Task: estimate the HSE06 result for orthorhombic S$_{5}$SnSr$_{4}$ (Imm2, orthorhombic).
Answer: calculated least direct gap 1.21 eV, density 3.85 g/cm³ and energy above competing phases 22 meV/atom

Task: estimate the r2SCAN+rVV10 result for trigonal Be$_{3}$CrHO$_{5}$ (P-3m1, trigonal).
Answer: calculated least direct gap 2.56 eV

Task: estimate the r2SCAN+rVV10 result for tetragonal HfO$_{6}$ScTa (P4$_{2}$nm, tetragonal).
Answer: calculated least direct gap 4.03 eV

Q: What does HSE06 give for NaZnZr2F11 (C2/m)?
A: The calculated least direct gap is 8.29 eV.

Q: What does r2SCAN0 give for CsBF4 (Pnma)?
A: The calculated least direct gap is 11.37 eV, the density is 3.46 g/cm³ and the energy above competing phases is -248 meV/atom.
Measurements on it find a density of 3.305 g/cm³ (barite type).

Task: estimate the HSE06 result for hexagonal AlLiO$_{2}$ (P6$_{3}$mc, hexagonal).
Answer: calculated least direct gap 8.32 eV

Q: What does r2SCAN give for cubic Ba$_{2}$O$_{6}$TiZr (Fm-3m, cubic)?
A: The calculated least direct gap is 2.81 eV.

Task: estimate the HSE06 result for orthorhombic Br$_{2}$H$_{2}$Si (Fdd2, orthorhombic).
Answer: calculated least direct gap 5.89 eV

Q: What does r2SCAN give for tetragonal BaK$_{2}$Se$_{4}$Sn (I-42m, tetragonal)?
A: The calculated least direct gap is 2.35 eV.

Task: estimate the r2SCAN result for ZnZrF6 (R-3) (no spin).
Answer: calculated least direct gap 6.77 eV

Task: estimate the HSE06 result for Sr3Er2O6 (R-3c) (remark: 4f levels left out).
Answer: calculated least direct gap 5.19 eV

Task: estimate the HSE06 result for half-Heusler CdLiSb.
Answer: calculated least direct gap 0.98 eV

Q: What does HSE06 give for orthorhombic HfKO$_{6}$Re (Ima2, orthorhombic)?
A: The calculated least direct gap is 3.51 eV.

Q: What does HSE06 give for rhombohedral ClNZr (R-3m, rhombohedral)?
A: The calculated least direct gap is 3.18 eV.
Measurements on it find a smallest direct gap of 3.4 eV (at an unstated temperature, by optical absorption).

Task: estimate the HSE06 result for orthorhombic BiI$_{2}$S$_{2}$Y (Pmm2, orthorhombic).
Answer: calculated least direct gap 2.67 eV

Task: estimate the HSE06 result for rhombohedral Ba$_{2}$BiEuO$_{6}$ (R-3, rhombohedral).
Answer: calculated least direct gap 3.33 eV and density 7.54 g/cm³